Compound & Symmetry & System & expt. & Method & Remark & Result \\
\hline
lanthanum platinum germanide LaPt$_{4}$Ge$_{12}$ & Im-3, No. 204 & neutral C interstitial, relative to the pure elements, supercell of 34 atoms & - & r²SCAN+SOC & doubtful: it includes the strain energy of another functional's geometry & formation energy 2.42 eV \\
Li2BiSbTe4 & P2/m & - & - & r²SCAN shifted to the HSE06 gap + SOC & - & computed onset above band gap 0.10 eV; onset of direct absorption at 10 per μm 1.31 eV; direct absorption at 589 nm 41 per μm; efficiency of an ideal solar cell 0.5 μm thick by direct absorption 20.1 % \\
Sr2ZnSn2OS6 & P-421m & - & band gap 3.52 eV & vdW-DF-cx & - & computed least direct gap 1.90 eV \\
CaLa5N6 & C2/m & - & - & r²SCAN & - & density 6.26 g/cm³ \\
ZrSi$_{2}$C$_{3}$ & Imm2, No. 44 & - & - & r²SCAN & - & lowest optical phonon at the zone centre (negative if imaginary) 177.3 cm⁻¹; mean lattice thermal conductivity at 300 K 43.54 W/(m K); mean lattice thermal conductivity at 300 K with a single isotope of each element 47.46 W/(m K) \\
TlSe-type thallium indium selenide & - & - & band gap 1.2 eV (indirect) & HSE & - & computed band gap 1.24 eV \\
Ba$_{3}$CuAu$_{3}$ intermetallic & Imm2, No. 44 & - & - & r²SCAN & - & permittivity at 633 nm (ε1) -3.1; permittivity at 633 nm (ε2) 11 \\
β-tellurium(VI) oxide & - & - & density 5.07 g/cm³, formation enthalpy -348 kJ/mol, or -0.902 eV/atom (298 K) & r²SCAN & - & energy above hull 0.0 meV/atom; cohesive energy 3.63 eV/atom; density 6.32 g/cm³; formation energy with spin-orbit coupling -0.913 eV/atom \\
SrRu$_{2}$S$_{4}$O$_{2}$ & C2, No. 5 & (001)-plane biaxial strain: -2% & - & r²SCAN+SOC & - & density of states within about 0.2 eV of the Fermi level 0.535 states/eV per atom; energy relative to the unstrained cell 7.966 meV/atom; mean in-plane stress, positive in tension -3.330 GPa \\
potassium cerium protactinium telluride K$_{3}$CePa$_{2}$Te$_{6}$ & C2/m, No. 12 & - & - & r²SCAN+rVV10 & - & volume 36.4 Å³ per atom \\
copper cadmium titanium oxide Cu$_{3}$CdTi$_{4}$O$_{12}$ & Im-3, No. 204 & - & - & PBE+D3 & in its own antiferromagnetic order & magnetic moment 0.00 μB per atom \\
lithium magnesium osmium hydride LiMg$_{4}$Os$_{2}$H$_{13}$ & P6$_{3}$/mmc, No. 194 & Dy replacing Li, at the chemical potentials of the host's decomposition phases & - & r²SCAN with HSE06 band edges & further charges may be stable & formation energy with Fermi level in mid gap -0.50 eV \\
Ra$_{3}$Sr$_{3}$Se$_{2}$O$_{4}$ & P-1, No. 2 & - & - & GGA-PBEsol & - & lowest optical phonon at the zone centre (negative if imaginary) 45.42 cm⁻¹; mean electronic relative permittivity 4.643; long-wavelength refractive index (mean over directions) 2.155 \\
SnPt$_{2}$S$_{4}$Se$_{2}$ & P3m1, No. 156 & +3% uniaxial deformation along [1-100], cell otherwise fixed & - & rVV10 & - & energy relative to the unstrained cell 8.826 meV/atom; uniaxial stress, positive in tension 4.282 GPa \\
Pt$_{2}$Te$_{3}$(0001) [R-3m]/Cs$_{2}$Se$_{3}$(110) [Cmc2$_{1}$] & - & - & - & r²SCAN+rVV10 & - & shortest distance across 3.17 Å; interface dipole 0.98 eV \\
Ti$_{2}$RhPt intermetallic & C2/m, No. 12 & - & - & r²SCAN & - & sizes of spin moments (with spin-orbit coupling, Ti) 0.47 μB \\